Computed values

* RhPt5 (space group P4/mmm): r²SCAN volume 15.1 Å³ per atom
* KC3O4N3 (space group C2/m): r²SCAN volume 12.6 Å³ per atom; vs lab value: volume = 12.27 Å³/atom (93 K, diffraction)
* CaP3 (space group C2/m): HSE06 volume 20.3 Å³ per atom
* Ta4GaGeC2 (space group P-6m2): r²SCAN volume 14.2 Å³ per atom
* MgSnBr6 (space group R-3), -3% biaxial strain in the (0001) plane: r²SCAN volume 27.7 Å³ per atom
* VFe3Se4 (space group P-43m): vdW-DF-cx volume 20.2 Å³ per atom
* BaMgP (space group P4/nmm): r2SCAN+rVV10 volume 30.8 Å³ per atom
* Y4Se3OF4 (space group I4mm): PBEsol volume 17.0 Å³ per atom